Simulation summary

Calculations on ScZn₂CsBr₈ (space group #148) with r²SCAN+rVV10 yield a formation energy of -1.5 eV per atom.

With r²SCAN with HSE06 band edges, we obtain for a hydrogen interstitial in monoclinic wolframite NbScO₄ (at the defect's most favorable μ limit) (remark: further charges may be stable) a formation energy with Fermi level in mid gap of 0.11 eV.

With HSE06, we obtain for the (010) ZnAg₂I₄ surface (space group #31) (terminated by Ag₂I₂ over Zn, from the bulk band edges) a surface ionization energy of 6.7 eV.

With DD-r²SCANH with spin-orbit coupling, we obtain for HfAg₃NaTe₄ (space group #215) an excess of the least direct gap over the band gap by DD-r2SCANH of 0.51 eV.

Calculations on RuCa₂F₈ (space group #12) with r²SCAN yield a quadrupole coupling size (Ru) of 173 MHz and a highest NQR line (Ru) of 51.9 MHz.

Calculations on MnCuTe₄O₁₀ (space group #133) with r²SCAN+U yield an electron effective mass of 37.00 electron masses.

With r²SCAN + SOC, we obtain for Al₂Ba₃F₁₂ (space group #58) a valence spin splitting of 0.00 meV, a valence spin splitting coefficient α of 0.00 eV Å, a conduction spin splitting of 0.00 meV and a conduction spin splitting coefficient α of 0.00 eV Å.

Calculations on a fluorine atom occupying an oxygen lattice site in y-Y₂Si₂O₇ (4f position, fractional coordinates 0.33, 0.08, 0.59, optimal growth conditions for forming this defect) with r²SCAN with HSE06 band edges (remark: further charges may be stable) yield a formation energy with Fermi level at valence band top (charge +1) of -3.01 eV, a formation energy with Fermi level at valence band top (charge 0) of 2.71 eV and a formation energy with Fermi level at valence band top (charge -1) of 7.18 eV.

Calculations on InCuSe₂ (space group #156) with N12 yield a shear modulus (Hill average) of 18.76 GPa, a Young's modulus (Hill average) of 50.01 GPa, an energy relative to the I-42d structure of 64.15 meV/atom, a Poisson's ratio (Hill average) of 0.333, a longitudinal speed of sound in a polycrystal of 3.619 km/s and a transverse speed of sound in a polycrystal of 1.811 km/s. When InCuSe2 (I-42d) is measured, the shear modulus is 21.81 GPa (polycrystal, 295 K, from pulse-echo speeds of sound) and the Poisson's ratio is 0.35 (polycrystal, 295 K, from pulse-echo speeds of sound). When InCuSe2 (chalcopyrite, I-42d) is measured, the Young's modulus is 68.8 GPa (ultrasound). When InCuSe2 (diamond-like, I-42d) is measured, the longitudinal speed of sound is 3.77 km/s (literature experiment) and the transverse speed of sound is 2.1 km/s (literature experiment).

Calculations on GaMn₂MoN (space group #123) with r²SCAN yield a states at the Fermi level per eV per atom of its element (Mo 4d) of 0.47, a states at the Fermi level per eV per atom of its element (Mn 3d) of 0.39, a states at the Fermi level per eV per atom of its element (Ga 4s) of 0.018, a states at the Fermi level per eV per atom of its element (Ga 4p) of 0.11 and a states at the Fermi level per eV per atom of its element (N 2p) of 0.043.

Calculations on SnInY₆C₂ (space group #225) with MACE-MPA-0 (machine-learned potential) yield a lowest optical phonon at the zone centre (negative if imaginary) of 39.09 cm⁻¹.

With r²SCAN, we obtain for AmK₂Te₃O₁₂ (space group #166) a volume of 16 Å³ per atom.